Computed values

Within r2SCAN, harmonic, at constant volume, Sc2Fe3Co (space group R-3m) is found to have a molar heat capacity at constant volume at 298 K (harmonic, r²SCAN) of 136.8 J/(mol K).

Within r2SCAN, harmonic, at constant volume, tetragonal V₂FeB₂ (space group P4/mbm, #127) is found to have a molar heat capacity at constant volume at 298 K (harmonic, r²SCAN) of 90.5 J/(mol K).

Within r2SCAN, harmonic, at constant volume, rhombohedral Y₉Sb₇O₂₄ (space group R3m, #160) is found to have a molar heat capacity at constant volume at 298 K (harmonic, r²SCAN) of 804 J/(mol K).

Within r2SCAN, harmonic, at constant volume, monoclinic Sc₅Zr₄N₁₀ (space group C2/m, #12) is found to have a molar heat capacity at constant volume at 298 K (harmonic, r²SCAN) of 361 J/(mol K).

monoclinic Pd₆Ag₃Te (space group P2₁/m, #11) was studied in r2SCAN, harmonic, at constant volume, where its molar heat capacity at constant volume at 298 K (harmonic, r²SCAN) equals 242 J/(mol K).

Within r2SCAN, harmonic, at constant volume, monoclinic Ni₄SiB (space group P2₁/m, #11) is found to have a molar heat capacity at constant volume at 298 K (harmonic, r²SCAN) of 127.8 J/(mol K).

Within r2SCAN, harmonic, at constant volume, CrB-type ThRu is found to have a molar heat capacity at constant volume at 298 K (harmonic, r²SCAN) of 48.8 J/(mol K).

orthorhombic CaB₂C₆ (space group Cmmm, #65) was studied in r2SCAN, harmonic, at constant volume, where its molar heat capacity at constant volume at 298 K (harmonic, r²SCAN) equals 98.1 J/(mol K).

rhombohedral AgIn₅Hf₂(BO₃)₈ (space group R3̄, #148) was studied in r2SCAN, harmonic, at constant volume, where its molar heat capacity at constant volume at 298 K (harmonic, r²SCAN) equals 636 J/(mol K).

Within r2SCAN, harmonic, at constant volume, orthorhombic CuSbSe (space group Pnma, #62) is found to have a molar heat capacity at constant volume at 298 K (harmonic, r²SCAN) of 72.0 J/(mol K).

hexagonal BaCuSb (space group P6₃/mmc, #194) was studied in r2SCAN, harmonic, at constant volume, where its molar heat capacity at constant volume at 298 K (harmonic, r²SCAN) equals 73.2 J/(mol K).

Within r2SCAN+rVV10, harmonic, at constant volume, tetragonal Y₂Bi₄O₈Te (space group P4/mmm, #123) is found to have a molar heat capacity at constant volume at 298 K (harmonic, r²SCAN) of 318 J/(mol K).

TaP (space group P-6m2) was studied in r2SCAN, harmonic, at constant volume, where its molar heat capacity at constant volume at 298 K (harmonic, r²SCAN) equals 43.2 J/(mol K).

Experimentally, Y2O3 (Ia-3) has a heat capacity of 102 J/(mol K) (298.15 K, evaluated compilation). monoclinic Y2O3 (space group C2/m) was studied in r2SCAN, harmonic, at constant volume, where its molar heat capacity at constant volume at 298 K (harmonic, r²SCAN) equals 101.0 J/(mol K).

Within r2SCAN, harmonic, at constant volume, monoclinic Sr₂Hf₃O₈ (space group C2/m, #12) is found to have a molar heat capacity at constant volume at 298 K (harmonic, r²SCAN) of 257 J/(mol K).

Within r2SCAN, harmonic, at constant volume, cubic ordered Sn₀.₅Ge₀.₅ (space group F4̄3m, #216) is found to have a molar heat capacity at constant volume at 298 K (harmonic, r²SCAN) of 23.6 J/(mol K).

Within r2SCAN, harmonic, at constant volume, Cu2MgSiS4 (space group Pmn21) is found to have a molar heat capacity at constant volume at 298 K (harmonic, r²SCAN) of 173.6 J/(mol K).

hexagonal ordered Rb₀.₅Na₀.₅Hg₂ (space group P6/mmm, #191) was studied in r2SCAN+rVV10, harmonic, at constant volume, where its molar heat capacity at constant volume at 298 K (harmonic, r²SCAN) equals 74.1 J/(mol K).

Within r2SCAN, harmonic, at constant volume, monoclinic Rb₂Mg₂S₃ (space group C2/m, #12) is found to have a molar heat capacity at constant volume at 298 K (harmonic, r²SCAN) of 160.3 J/(mol K).

Within r2SCAN, harmonic, at constant volume, orthorhombic Rb₂Sn₃O₇ (space group Pnma, #62) (element: Rb) is found to have a molar heat capacity at constant volume at 298 K (harmonic, r²SCAN) of 239 J/(mol K).

hexagonal DyHgGa (space group P6₃mc, #186) was studied in r2SCAN, harmonic, at constant volume, where its molar heat capacity at constant volume at 298 K (harmonic, r²SCAN) equals 72.9 J/(mol K).

HfTiN2 (space group R-3m) was studied in r2SCAN, harmonic, at constant volume, where its molar heat capacity at constant volume at 298 K (harmonic, r²SCAN) equals 76.8 J/(mol K).

Within r2SCAN, harmonic, at constant volume, orthorhombic ZnAl₂GeN₄ (space group Pmn2₁, #31) is found to have a molar heat capacity at constant volume at 298 K (harmonic, r²SCAN) of 129.6 J/(mol K).

Experiment gives PtSb2 (Pa-3) a heat capacity of 68.6 J/(mol K) (298.15 K). geversite (platinum diantimonide) (PtSb2) (element: Sb) was studied in r2SCAN+rVV10, harmonic, at constant volume, where its molar heat capacity at constant volume at 298 K (harmonic, r²SCAN) equals 71.7 J/(mol K).